Calculated properties

With r²SCAN, we obtain for intermetallic Y3Ga5Al6 (space group Pmmn) a volume of 18.9 Å³/atom.
With r2SCAN + spin-orbit coupling, we obtain for As2Se2S (space group R3m) (remark: The undoped crystal's own electrons and holes change the coefficient by 10 μV/K or more up to 10¹⁸ per cm³ at 600 K and up to 10¹⁹ at 900 K, and the second set's often at heavier doping and lower temperature too. Those values hang on the gap, and on giving electrons and holes the same relaxation time. r2SCAN usually makes a gap too narrow. HSE06 gives these bands a gap of 0.97 eV) a undoped Seebeck coefficient (a, 600 K) of -259 μV/K, a undoped Seebeck coefficient (a, 900 K) of -172 μV/K, a undoped Seebeck coefficient (c, 600 K) of 399 μV/K and a undoped Seebeck coefficient (c, 900 K) of 212 μV/K.
Calculations on Cs2Cu2TiSe4 (space group P42/mcm) (at 300 K) with r2SCAN+rVV10 yield a frequency below which heat is carried (50%) of 39 cm-1 and a frequency below which heat is carried (90%) of 89 cm-1.
With MVS, we obtain for a neutral Co vacancy in NbCo2Al3 (space group P4/mmm) (24-atom cell) a density of states within about 0.4 eV of the Fermi level of 0.519 states/eV per atom.
Calculations on calcium carbodiimide (CaCN2) (space group P63/mmc) with optB88-vdW yield a volume of 14.6 Å³/atom. In experiments on CaCN2 (R-3m), the volume is 14.54 Å³/atom (diffraction).
Calculations on lanthanum yttriate (LaYO3) (space group P-6m2) ((0001) biaxial strain, ε = +1.6%) with MACE-MPA-0+D3(BJ) (machine-learned potential) yield a volume of 21.2 Å³/atom.
Calculations on La3RhO7 (lanthanum rhodium oxide) (space group Cmcm) with r²SCAN yield an elastic constant (C44) of 44.5 GPa, an elastic constant (C55) of 66.8 GPa and an elastic constant (C66) of 43.2 GPa.
With r2SCAN with HSE06 band edges, we obtain for a native C interstitial (C_i) in Al3BC3 (space group P63cm) (in the growth regime where the defect forms most readily) a formation energy with Fermi level at valence band top (charge +2) of 2.82 eV, a formation energy with Fermi level at valence band top (charge +1) of 3.30 eV, a formation energy with Fermi level at valence band top (charge 0) of 5.02 eV, a formation energy with Fermi level at valence band top (charge -1) of 6.07 eV and a formation energy with Fermi level at valence band top (charge -2) of 7.15 eV.
With PBEsol+SOC, we obtain for SrMoF6 (space group P312) a largest spin moment on one atom of 1.663 μB and a largest orbital moment on one atom, in size of 0.492 μB.
Calculations on a F substitutional on O (F_O) in Ba2MgGe2O7 (space group P-421m) (4e (0.36, 0.86, 0.73)) with r2SCAN with HSE06 band edges yield an emission width at 300 K (hole capture at charge -1) of 0.74 eV.
Calculations on hole transport in BaAg2SnS4 (barium silver tin sulfide) (space group I222) with HSE06 + spin-orbit coupling yield a Seebeck coefficient at 300 K (doping 1e+18 per cm³) of 397 μV/K, a Seebeck coefficient at 300 K (doping 1e+19 per cm³) of 207 μV/K and a Seebeck coefficient at 300 K (doping 1e+20 per cm³) of 66 μV/K.
Calculations on tetradymite-type Sb2Te2Se with BEEF-vdW yield a formation energy of -0.18 eV/atom.
Calculations on KTbGeS4 (space group P21) with r2SCAN+rVV10 yield a mean Bader charge (K) of 0.85 e, a mean Bader charge (Tb) of 1.98 e, a mean Bader charge (Ge) of 1.40 e and a mean Bader charge (S) of -1.06 e.
Calculations on a MgCl2/phosphorene van der Waals heterostructure with r2SCAN+rVV10 yield a binding energy of 11.9 meV/Å², a spacing of 3.48 Å and an interface dipole of -0.132 eV.
Calculations on a-C:H (51 at.% C and 49 at.% H, mass density 1.626 g cm⁻³) with r2SCAN+rVV10 (remark: a learned potential made the glass) yield a Cahill-Pohl minimum thermal conductivity at 300 K of 1.7 W/(m K), a Cahill-Pohl minimum thermal conductivity at high temperature of 2.5 W/(m K), a longitudinal speed of sound of 8.03 km/s and a transverse speed of sound of 4.05 km/s.
Calculations on an In substitutional on Sn (In_Sn) in intermetallic AuCu5Sn6 (space group R-3) (1 out of 12) with optB88-vdW yield a density of states within about 0.4 eV of the Fermi level of 0.328 states/eV per atom.